First-principles data

| crystal | space group | theory | result | experiment |
|---|---|---|---|---|
| LuCu2 | Imma | r2SCAN | energy above hull 0.0 meV/atom; cohesive energy 4.31 eV/atom; states at Fermi level 0.51 per eV per atom; unenhanced Sommerfeld coefficient 3.63 mJ/(mol K²); density 10.08 g/cm³ | Sommerfeld coefficient 5.7 mJ/(mol K²) (from 1.5 to 300 K, from the heat capacity, on a polycrystal) |
| monoclinic Ir2 Rh6 V1 | C2/m | r2SCAN | energy above hull 43 meV/atom; cohesive energy 5.91 eV/atom; states at Fermi level 0.94 per eV per atom; unenhanced Sommerfeld coefficient 19.89 mJ/(mol K²); density 14.13 g/cm³; formation energy with spin-orbit coupling -0.188 eV/atom | - |
| monoclinic Au1 Ge1 Pd6 Sr2 | C2/m | r2SCAN | energy above hull 73 meV/atom; cohesive energy 4.10 eV/atom; states at Fermi level 0.35 per eV per atom; unenhanced Sommerfeld coefficient 8.3 mJ/(mol K²); density 8.56 g/cm³; formation energy with spin-orbit coupling -0.549 eV/atom | - |
| hexagonal Ge3 Sb3 Ti10 | P6̄2m | r2SCAN | energy above hull 59 meV/atom; cohesive energy 4.75 eV/atom; states at Fermi level 0.70 per eV per atom; unenhanced Sommerfeld coefficient 26.2 mJ/(mol K²); density 6.33 g/cm³; formation energy with spin-orbit coupling -0.621 eV/atom | - |
| tetragonal Au1 Bi2 Ca1 | P4/nmm | r²SCAN+rVV10 | energy above hull 92 meV/atom; cohesive energy 3.28 eV/atom; states at Fermi level 0.44 per eV per atom; unenhanced Sommerfeld coefficient 4.16 mJ/(mol K²); density 10.33 g/cm³; formation energy with spin-orbit coupling -0.504 eV/atom | - |
| cubic Cu4 Pd1 Sc1 | F4̄3m | r2SCAN | energy above hull 0.0 meV/atom; cohesive energy 4.30 eV/atom; states at Fermi level 0.70 per eV per atom; unenhanced Sommerfeld coefficient 9.96 mJ/(mol K²); density 8.37 g/cm³ | - |
| orthorhombic Ba14 Mg1 Sr1 | Amm2 | r2SCAN | energy above hull 11 meV/atom; cohesive energy 2.01 eV/atom; states at Fermi level 0.84 per eV per atom; unenhanced Sommerfeld coefficient 31.8 mJ/(mol K²); density 3.39 g/cm³ | - |
| hexagonal Cu2 Si1 | P6̄2m | r2SCAN | energy above hull 96 meV/atom; cohesive energy 4.12 eV/atom; states at Fermi level 0.22 per eV per atom; unenhanced Sommerfeld coefficient 1.56 mJ/(mol K²); density 7.13 g/cm³ | - |
| monoclinic C3 Ge3 V4 Zr2 | C2/c | r2SCAN | energy above hull 46 meV/atom; cohesive energy 6.02 eV/atom; states at Fermi level 0.61 per eV per atom; unenhanced Sommerfeld coefficient 17.3 mJ/(mol K²); density 6.74 g/cm³ | - |
| hexagonal ordered Mg₀.₉₃₇₅Zn₀.₀₆₂₅ | P6̄m2 | r2SCAN | energy above hull 19 meV/atom; cohesive energy 1.69 eV/atom; states at Fermi level 0.34 per eV per atom; unenhanced Sommerfeld coefficient 0.79 mJ/(mol K²); density 2.04 g/cm³ | - |
| orthorhombic Co6 Ge6 Y1 | Immm | r2SCAN | energy above hull 78 meV/atom; cohesive energy 4.49 eV/atom; states at Fermi level 0.20 per eV per atom; unenhanced Sommerfeld coefficient 6.2 mJ/(mol K²); density 8.41 g/cm³ | Co6 Ge6 Y1 (P6/mmm): density 8.17 g/cm³ |
| rhombohedral In1 Mo6 S8 | R3̄ | r2SCAN | energy above hull 13 meV/atom; cohesive energy 4.76 eV/atom; states at Fermi level 0.48 per eV per atom; unenhanced Sommerfeld coefficient 17.1 mJ/(mol K²); density 5.65 g/cm³ | - |
| Y2TiPt3Si4 | P-4m2 | r2SCAN | energy above hull 29 meV/atom; cohesive energy 5.97 eV/atom; states at Fermi level 0.32 per eV per atom; unenhanced Sommerfeld coefficient 7.4 mJ/(mol K²); density 8.79 g/cm³; formation energy with spin-orbit coupling -1.101 eV/atom | - |
| monoclinic Br5 Pu2 | P2₁/m | r²SCAN+rVV10 | energy above hull 0.0 meV/atom; cohesive energy 4.05 eV/atom; states at Fermi level 0.86 per eV per atom; unenhanced Sommerfeld coefficient 14.21 mJ/(mol K²); density 6.75 g/cm³; formation energy with spin-orbit coupling -1.867 eV/atom | - |
| BaSrPt2Ga2 | P-3m1 | r2SCAN | energy above hull 52 meV/atom; cohesive energy 4.35 eV/atom; states at Fermi level 0.54 per eV per atom; unenhanced Sommerfeld coefficient 7.56 mJ/(mol K²); density 8.24 g/cm³; formation energy with spin-orbit coupling -0.843 eV/atom | - |
| 3R-CaSi₂ | - | r2SCAN | energy above hull 0.0 meV/atom; cohesive energy 4.24 eV/atom; states at Fermi level 0.22 per eV per atom; unenhanced Sommerfeld coefficient 1.56 mJ/(mol K²); density 2.38 g/cm³ | CaSi2 (C12, R-3m): density 2.5 g/cm³ |